DFT results

Y2CSe (#166) / r2SCAN / net magnetization 0.00 Bohr magnetons per atom
MnVF4 (P2) / r²SCAN+U / D_calc 3.99 g/cm³
3C-gallium phosphide, +0.75% biaxial strain in the (001) plane / PBEsol on HSE06 bands + spin-orbit coupling / spherically averaged electron mobility μ_n (300 K) 436.2 cm²/Vs / μ_n (∥ strain plane, avg., 300 K) 586.1 cm²/Vs / electron mobility μ_e normal to the strain plane at 300 K 136.6 cm²/Vs / isotropically averaged hole mobility (T = 300 K) 323.8 cm²/Vs / 300 K average hole mobility in the plane of the applied strain 298.8 cm²/Vs / mobility of holes along the normal to the strained plane at T = 300 K 373.9 cm²/Vs [expt.: unstrained GaP (F-43m): electron mobility = 0.019 m²/(V s) (293 K), hole mobility = 150 cm²/(V s) (300 K, handbook's upper value for pure samples)]
Li2FeNiO4 (#119) / PBE / maximum spin magnetic moment on a single atom 2.457 μB
La2Co17 (#166), transition: Curie / PBE force theorem, Monte Carlo / T_C (magnetic force theorem) 1183 K
tellurium dioxide (#19) / r²SCAN+D4 / V/N 15.3 Å^3/atom [expt.: volume = 15.23 Å³/atom (diffraction)]
ScSn5 (#63) / PBEsol / E_form -0.25 eV atom⁻¹
barium iron molybdate (#139) / r2SCAN / highest magnetic moment on any atom 3.66 μB / J_s 0.00 T / magnitude of the spin polarization at the Fermi level 0.0 % / ferromagnetic stabilization energy relative to the lowest competing magnetic order -12 meV per magnetic atom [expt.: Ba2FeMoO6 (Fm-3m): ordered moment = 4.1 μB (for Fe, 10 K, neutron powder diffraction), saturation moment per atom = 0.37 μB (polycrystal, 8 K, SQUID magnetometry)]
titanium-doped WSe2 with a dopant concentration of 10^18.5 cm⁻³, grown at 650 °C and anion share 0.3 / VASP (PBEsol) / acceptor energy level 0.195 eV / log10 of the solubility limit in cm⁻³ 18.79 / supersaturation expressed as a chemical potential difference -0.0850 eV
Ga4TeSe2S (#8) / PET-OMat-S (machine-learned potential) / lowest optical phonon frequency at Γ (imaginary shown as negative) -50.77 cm^-1
Rb3NaBr4 (Pm-3m) / PET-OMAD-S (machine-learned potential) (remark: doubtful: the cell and its end members may not have kept one structure) / formation energy referenced to the Fm-3m phases of NaBr and RbBr 45.39 meV/atom
Tl2C2O4 (P21/c) / r²SCAN+rVV10 / V/N 15.2 Å^3/atom [expt.: volume = 15.88 Å³/atom (296 K, diffraction)]
bcc niobium, at 2 GPa / r2SCAN / V/N 17.8 Å^3/atom [expt.: Nb (Im-3m) at ambient pressure: volume = 18.56 Å³/atom (diffraction)]
yttrium monosilicide (#62) / a learned potential, quasi-harmonic to first order, on a structure that the potential relaxed and DFT didn't / α_L (directional avg., 300 K, ML potential) 7.5 ppm/K / average linear CTE (300–1000 K, MLIP) 8.1 ppm/K / MLIP-predicted mode-averaged Gruneisen parameter at T = 300 K 1.12 / thermal pressure coefficient αK_T at 300 K (MLIP) 1.74 MPa/K / a-axis CTE at 300 K (MLIP) 6.3 ppm/K / linear thermal expansivity parallel to b at T = 300 K (machine-learned force field) 8.6 ppm/K
Tl2SrPbI6 (#12) / r2SCAN / average nearest-neighbor distance around Pb (CN = 6) 3.248 angstrom / average nearest-neighbor distance around Sr (CN = 6) 3.278 angstrom
α-zirconium nitride iodide (#59) / HSE06 / computed minimum vertical gap between the valence and conduction bands 2.19 eV
strontium hafnate (#148), start: r²SCAN / GW (G₀W₀@r²SCAN) / computed band gap E_g 6.69 eV [expt.: SrHfO3 (cubic perovskite, Pm-3m): band gap = 6.1 eV]
AgBr (Cmcm) / r2SCAN / D_calc 6.71 g/cm³ / ΔE vs. competing phases 47 meV/atom / cohesive energy 2.51 eV atom⁻¹ [expt.: AgBr (Fm-3m): density = 6.47 g/cm³ (single crystal, 293 K), cohesive energy = 496.8 kJ/mol (298 K)]
K2HfS3 (#36) / r²SCAN+rVV10 / D_calc 3.47 g/cm³ / ΔE vs. competing phases -104 meV/atom / cohesive energy 4.68 eV atom⁻¹
Na2AgAs (#63) / DD-RSH-CAM with spin-orbit coupling / computed E_g^dir − E_g (DD-RSH-CAM) 0.00 eV
tetragonal YC2 (I4/mmm) / PBE / net magnetization 0.00 Bohr magnetons per atom
Sn2GeSi (P-4m2), +2% uniaxial strain along [001] / GFN1-xTB (tight binding) / V/N 28.1 Å^3/atom
SRO (#74) / PBEsol (remark: doubtful: it includes the strain energy of another functional's geometry) / ΔE relative to C2/m -4.85 meV/atom
RbBiF4 (P21) / rev-vdW-DF2 / V/N 21.1 Å^3/atom
CuW3O9 (P4/mmm) / r2SCAN / E_form -1.92 eV atom⁻¹
Zr2Pt3S2Se8 (#164), +2.4% uniaxial strain along [11-20] / PBE+D3(BJ) / V/N 21.7 Å^3/atom
aluminum antimonide (#216) / PBEsol / Hill shear modulus 28.74 GPa / Young's modulus (Voigt–Reuss–Hill average) 73.19 GPa / single-crystal elastic constant C11 80.40 GPa / single-crystal elastic constant C12 40.58 GPa / single-crystal elastic constant C44 36.75 GPa [expt.: shear modulus = 32.5 GPa (isotropic average), Young's modulus = 83 GPa (polycrystal, 298 K), C11 = 89.39 GPa (sphalerite, 300 K, ultrasonic wave propagation), C12 = 43.41 GPa (zinc blende, 300 K), C44 = 40.76 GPa]
sodium telluride (#225) / PET-MAD-S 1.6 (machine-learned potential) / average κ_L at 300 K 3.688 W/(m K) / average lattice thermal conductivity of the isotopically pure crystal at 300 K 3.722 W/(m K)
chalcostibite CuSbS2 (Pnma) / PBE / E_form -0.26 eV atom⁻¹ [expt.: formation enthalpy = -0.3288 eV/atom (powder, 298 K, EMF with a Cu+ solid electrolyte)]
Ca2LuRuO6 (#86) / r2SCAN / V/N 12.6 Å^3/atom
C15 ZrMo2 (Fd-3m) / PET-OMat-S (machine-learned potential) / E_form -0.13 eV atom⁻¹ [expt.: formation enthalpy = -17.4 kJ/mol (powder, high-temperature direct synthesis calorimetry)]
SrGaGeH (P3m1), +0.5% biaxial strain in the (0001) plane / PBE / computed band gap E_g 0.42 eV